Ca4AuInPb2 [R-3m, No. 166]
functional: DFT-r2SCAN
unscreened plasma energy of free electrons: 1.71 eV
least unscreened plasma energy over polarisations: 1.64 eV
lowest plasmon: 11.61 eV
plasmonic quality −ε1/ε2 at 633 nm: 1.3
sunlight absorbed by an opaque piece: 29 %
daylight through a 10 nm film: 41 %

MgCdZn2 [I4/mmm, No. 139]
functional: SCAN
density of states within about 0.2 eV of the Fermi level: 0.289 states/eV per atom

high-temperature clinoenstatite (magnesium metasilicate)
functional: DFT-r2SCAN
mean phonon frequency (Mg): 326 cm-1
mean phonon frequency (Si): 597 cm-1
mean phonon frequency (O): 522 cm-1

C14H10F2N2 [P21/c, No. 14]
functional: r²SCAN+rVV10
electron mass (along b): 4.5 m_e
electron mass (along c): 6.0 m_e
electron mass (along a): 48 m_e

Ba3(BO3)As [P63/mmc, No. 194], free holes
functional: r²SCAN with spin–orbit coupling
highest power factor over relaxation time (300 K): 24 ×10¹⁰ W/(m K² s)
highest power factor over relaxation time (600 K): 38 ×10¹⁰ W/(m K² s)

rutile iron(II) fluoride [P42/mnm, No. 136]
functional: r²SCAN+U shifted to the HSE06 gap
onset of direct absorption at 1 per μm: 4.92 eV
calculated onset above band gap: 1.30 eV
onset of direct absorption at 10 per μm: 6.09 eV
direct absorption at 589 nm: 0.00 per μm
efficiency of an ideal solar cell 0.5 μm thick by direct absorption: 0.0 %

BaLa2(TeO6)(O2) [P-1, No. 2]
functional: r²SCAN shifted to the HSE06 gap
onset of direct absorption at 1 per μm: 5.37 eV
calculated onset above band gap: 1.10 eV
onset of direct absorption at 10 per μm: 6.10 eV
direct absorption at 589 nm: 0.00 per μm
efficiency of an ideal solar cell 0.5 μm thick by direct absorption: 0.0 %

NaAuI4O12 [P1, No. 1]
functional: DFT-HSE06
calculated widest gap near the Fermi level: 3.720 eV
calculated gap between filled and empty levels: 3.720 eV
experimental value: band gap = 2.6 eV

Y3Mg3IrPd2 [P-62m, No. 189]
functional: DFT-r2SCAN
absorption of a small sphere in water (400 to 700 nm): 22 μm²/μm³
absorption of a small sphere in water (700 to 1350 nm): 5.4 μm²/μm³

C13H12N4O [P21, No. 4]
functional: r²SCAN+rVV10
shear modulus: 3.8 GPa
Young's modulus: 10.4 GPa
Poisson ratio: 0.36
density: 1.43 g/cm³
hydrostatic bulk modulus: 11.1 GPa
universal anisotropy index: 2.2

Cs2Hf(BO3)2 [R-3m]
functional: r²SCAN+rVV10
electron mass (in the ab plane): 0.77 m_e
electron mass (along c): 1.2 m_e

MgCd3O4 [Cmmm, No. 65]
functional: DFT-r2SCAN
energy above hull: 61 meV/atom
cohesive energy: 3.66 eV/atom
density: 7.24 g/cm³